crystal, space group, case, measured, method, result
rock-salt ZrC, -, -1.5% isotropic strain within the (001) plane, "unstrained ZrC (cubic, Fm-3m): density = 6.73 g/cm³ (293 K)", PBEsol, calculated density 6.899 g/cc; mean distance to the closest neighbouring atom 2.299 Å; minimum first-shell distance around C 2.299 Å; longest C bond length in the first coordination shell 2.350 Å; strain component in the direction normal to (001) 0.655 %
cubic Ti3Sb, "Pm-3n, #223", -, -, PBEsol, calculated density 6.45 g/cc; D(EF) 1.75 per eV per atom
lead-zinc melilite (Pb2ZnSi2O7), -, -, -, r²SCAN, calculated density 6.31 g/cc; energy above the convex hull of competing phases 1 meV/atom; cohesive energy 5.28 eV per atom
MgAu2, Fd-3m, -, -, PBEsol, calculated density 12.25 g/cc; mean distance to the closest neighbouring atom 2.873 Å; unit-cell parameter a 7.684 Å; average distance from the Au site to its 6 nearest neighbors 2.717 Å
hexagonal Mg3O, "P6_3/mmc, #194", -, -, PBE, calculated density 2.30 g/cc; energy above the convex hull of competing phases 202 meV/atom; cohesive energy 3.04 eV per atom; D(EF) 0.25 per eV per atom
cubic MgNiAl2, "Fm-3m, #225", -, -, r²SCAN, calculated density 3.99 g/cc; energy above the convex hull of competing phases 278 meV/atom; cohesive energy 3.52 eV per atom; D(EF) 0.39 per eV per atom
monoclinic OsSi2, "C2/m, #12", -, "OsSi2 (orthorhombic, Cmce): density = 9.66 g/cm³ (X-ray density, X-ray diffraction)", r²SCAN, calculated density 9.65 g/cc; cohesive energy 6.23 eV per atom; D(EF) 0.09 per eV per atom
monoclinic MgPH, "C2, #5", -, -, r²SCAN, calculated density 1.80 g/cc; energy above the convex hull of competing phases 26 meV/atom; cohesive energy 2.93 eV per atom
Hg4Zn2N, P-3m1, -, -, r²SCAN, calculated density 11.84 g/cc; energy above the convex hull of competing phases 89 meV/atom; cohesive energy 1.29 eV per atom; D(EF) 0.20 per eV per atom
hexagonal K2Al2As2O7, "P6_3mc, #186", -, -, r2SCAN+rVV10, calculated density 3.11 g/cc; energy above the convex hull of competing phases 13 meV/atom; cohesive energy 5.07 eV per atom
tetragonal LaRu2Ga2, "P4/mmm, #123", -, -, r²SCAN, calculated density 8.48 g/cc; D(EF) 0.71 per eV per atom
cubic Li3U3P4, "I-43d, #220", -, -, PBE, calculated density 8.32 g/cc; cohesive energy 4.15 eV per atom; D(EF) 1.77 per eV per atom
orthorhombic Cs2CuVSe4, "Fddd, #70", -, -, PBE, calculated density 4.27 g/cc; cohesive energy 3.55 eV per atom
orthorhombic VMo2N3, "Pmn2_1, #31", -, -, PBE, calculated density 8.22 g/cc; energy above the convex hull of competing phases 5 meV/atom; cohesive energy 6.29 eV per atom; D(EF) 0.33 per eV per atom
monoclinic Li3Fe2V3O8, "C2/m, #12", -, -, r2SCAN+U, calculated density 4.65 g/cc; energy above the convex hull of competing phases 36 meV/atom
hexagonal ordered Sr0.5Ca0.5As, "P-62m, #189", -, -, r2SCAN+rVV10, calculated density 4.07 g/cc; energy above the convex hull of competing phases 0 meV/atom; cohesive energy 3.86 eV per atom
polarite (Pd2PbBi), -, -, -, r²SCAN, calculated density 12.34 g/cc; energy above the convex hull of competing phases 16 meV/atom; cohesive energy 3.60 eV per atom; D(EF) 0.36 per eV per atom
tetragonal FeO(SO4), "P4/n, #85", -, -, r²SCAN, calculated density 3.67 g/cc; cohesive energy 4.38 eV per atom; D(EF) 0.17 per eV per atom
monoclinic LiBr3·H2O, "Cm, #8", -, -, r2SCAN+rVV10, calculated density 3.03 g/cc; cohesive energy 2.88 eV per atom
tetragonal LiTi2Rh4In, "P4/mmm, #123", -, -, r²SCAN, calculated density 9.05 g/cc; energy above the convex hull of competing phases -13 meV/atom; cohesive energy 5.13 eV per atom; D(EF) 0.20 per eV per atom
tetragonal Cu3Cl4, "I-42m, #121", -, -, r2SCAN+rVV10, calculated density 3.89 g/cc; energy above the convex hull of competing phases -38 meV/atom; cohesive energy 3.25 eV per atom; D(EF) 0.79 per eV per atom
orthorhombic RePt, "Pmma, #51", -, -, PBE, calculated density 21.00 g/cc; energy above the convex hull of competing phases 99 meV/atom; cohesive energy 6.75 eV per atom; D(EF) 0.90 per eV per atom
MnP, P213, no spin, MnP (Pnma): density = 5.776 g/cm³ (X-ray), PBE, calculated density 6.29 g/cc; cohesive energy 4.21 eV per atom
Ni4Mn5O14, P-1, -, -, r2SCAN+U, calculated density 5.47 g/cc; energy above the convex hull of competing phases 29 meV/atom
Li2CuN, P6/mmm, -, -, r²SCAN, calculated density 3.54 g/cc; cohesive energy 3.29 eV per atom; D(EF) 0.044 per eV per atom
tetragonal Rb2HgO2, "I4/mmm, #139", -, "a = 4.139, c = 14.239 Å (diffraction)", PBEsol, calculated density 5.564 g/cc; mean distance to the closest neighbouring atom 2.287 Å; unit-cell parameter a 4.118 Å; cell length c 14.20 Å; average distance from the Rb site to its 5 nearest neighbors 2.900 Å
orthorhombic Pd2TeCl2, "Ibam, #72", -, -, r2SCAN+rVV10, calculated density 5.46 g/cc; energy above the convex hull of competing phases 40 meV/atom; cohesive energy 3.36 eV per atom
V6SeS11, Pmn21, -, -, r2SCAN+rVV10, calculated density 3.81 g/cc; energy above the convex hull of competing phases 27 meV/atom; cohesive energy 4.71 eV per atom
RbEuNb2O6, Fm-3m, -, -, r²SCAN, calculated density 6.57 g/cc; energy above the convex hull of competing phases 9 meV/atom; cohesive energy 6.20 eV per atom; D(EF) 0.23 per eV per atom
cubic Cs2TlRuF6, "Fm-3m, #225", -, -, r²SCAN, calculated density 5.69 g/cc; energy above the convex hull of competing phases 17 meV/atom; cohesive energy 3.91 eV per atom
EuY2Te4, R-3m, -, -, PBE, calculated density 5.47 g/cc; energy above the convex hull of competing phases 50 meV/atom; cohesive energy 4.32 eV per atom
defect stannite CdIn2Te4, -, -, "CdIn2Te4 (defect chalcopyrite, I-4): density = 5.9 g/cm³", r2SCAN+rVV10, calculated density 5.76 g/cc; energy above the convex hull of competing phases -16 meV/atom; cohesive energy 2.85 eV per atom